The first ionisation energy of the zinc (Zn) atom is 9.39 eV. Mercury (Hg) has a first ionisation energy of 10.44 eV. What is the first ionisation energy of iridium (Ir)? It is 8.97 eV. For radium (Ra), the first ionisation energy is 5.28 eV. Europium (Eu) has a first ionisation energy of 5.67 eV. What is the first ionisation energy of lanthanum (La)? It is 5.58 eV.